Simulation summary

Q: What does GW (G0W0 from r2SCAN) give for SrRu2O6 (strontium ruthenium oxide) (space group P-31m)?
A: The theoretical band gap is 1.61 eV.
As measured, it has a band gap of 0.4 eV (single crystal, 10 K, Ru L3 RIXS).

Task: estimate the DFT-r2SCAN result for WNi6Al (space group P4/mmm).
Answer: theoretical band gap 0.00 eV

Task: estimate the DFT-r2SCAN result for La8RhSb2 (space group C2/m).
Answer: theoretical band gap 0.00 eV

Q: What does DFT-PBEsol give for Rb2GeClBr5 (space group I4mm) (lattice fixed to that of Cs2GeClBr5)?
A: The theoretical band gap is 0.85 eV.

Q: What does GW (G0W0 from PBEsol) give for Ca6S5Se (space group C2/m) (-1% uniaxial strain along [100])?
A: The theoretical band gap is 3.87 eV.

Q: What does DFT-r2SCAN give for Pd2Se3 (palladium selenide) (space group Pmmn)?
A: The theoretical band gap is 0.27 eV.

Task: estimate the r2SCAN+U result for AlTiBO5 (space group P-1).
Answer: theoretical band gap 3.16 eV

Task: estimate the r2SCAN+D3(BJ)-ATM result for NaSbTi2O6 (space group C2/m).
Answer: theoretical band gap 2.01 eV

Q: What does DFT-HSE06 give for TaNbW2Co8 intermetallic (space group P3m1) (-1.5% uniaxial strain parallel to [1-100])?
A: The theoretical band gap is 0.00 eV.

Task: estimate the rev-vdW-DF2 result for elemental nitrogen (space group P63/mmc).
Answer: theoretical band gap 6.89 eV
As measured, N2 (Pa-3) has an optical gap of 8.5 eV (film, 6 K, VUV absorption).

Task: estimate the CAM-B3LYP result for Ag2ZnCl4 (space group Ama2).
Answer: theoretical band gap 6.26 eV

Q: What does DFT-HSE06 give for Sn8GeSi7 (space group P-4)?
A: The theoretical band gap is 0.68 eV.

Task: estimate the PBE0 result for Dy3Ga5O12 (space group Ia-3d) (remark: 4f levels left out).
Answer: theoretical band gap 6.01 eV

Q: What does optB88-vdW give for iodotrifluoromethane (space group Cmc21)?
A: The theoretical band gap is 2.78 eV.

Task: estimate the DFT-HSE06 result for Hf2Rh5As (hafnium rhodium arsenide) (space group Pbam).
Answer: theoretical band gap 0.00 eV

Task: estimate the r2SCAN+rVV10 result for Co3Pd2Si5 (cobalt palladium silicide) (space group P4/mmm).
Answer: theoretical band gap 0.00 eV

Q: What does HISS give for HfZrNb2Ge2 (hafnium zirconium niobium germanide) (space group I4mm)?
A: The theoretical band gap is 0.00 eV.

Task: estimate the DFT-r2SCAN result for SnNb3Se6 (tin niobium selenide) (space group P63/mcm).
Answer: theoretical band gap 0.00 eV

Task: estimate the GW (G0W0 from r2SCAN) result for weberite-type Sm3TaO7 (space group C2221) (remark: 4f levels left out).
Answer: theoretical band gap 5.72 eV

Task: estimate the DFT-HSE06 result for Sr3TiIrO7 (strontium titanium iridium oxide) (space group I4mm).
Answer: theoretical band gap 0.00 eV

Task: estimate the DFT-r2SCAN result for ZrCoCuIn intermetallic (space group F-43m).
Answer: theoretical band gap 0.00 eV

Task: estimate the DFT-r2SCAN result for Ca3Cu3Al8 intermetallic (space group C2/m).
Answer: theoretical band gap 0.00 eV

Q: What does r2SCAN+D3(BJ) give for the (100) face of SrZnIn2Sn intermetallic (space group I4mm) (slab thickness = 7.1 Å)?
A: The theoretical band gap is 0.00 eV.

Q: What does DFT-HSE06 give for Ruddlesden-Popper Sr4Fe3O10?
A: The theoretical band gap is 0.00 eV.

Q: What does DFT-HSE06 give for K6Si2H5S4F (space group P1)?
A: The theoretical band gap is 4.54 eV.

Q: What does DFT-r2SCAN give for RuPdPt2 (space group R-3m)?
A: The theoretical band gap is 0.00 eV.

Q: What does DFT-HSE06 give for pyrochlore samarium dititanate (remark: 4f levels left out)?
A: The theoretical band gap is 4.48 eV.
When Sm2Ti2O7 (Fd-3m) is measured, the band gap is 3.5 eV.

Q: What does DFT-r2SCAN give for Ni2GaSi3 (space group P42/mcm)?
A: The theoretical band gap is 0.00 eV.

Q: What does vdW-DF-cx give for BAl3P2As2 (space group Cmm2)?
A: The theoretical band gap is 0.69 eV.

Task: estimate the rVV10 result for zirconium(IV) silicate (space group I41/amd).
Answer: theoretical band gap 4.55 eV
Measurements on it find a band gap of 7.1 eV (estimate from synchrotron-excited luminescence spectra).

Task: estimate the DFT-r2SCAN result for Co2Ni3Rh (space group C2/m).
Answer: theoretical band gap 0.00 eV

Task: estimate the DFT-HSE06 result for C12H9O3PSe (space group R3c).
Answer: theoretical band gap 4.16 eV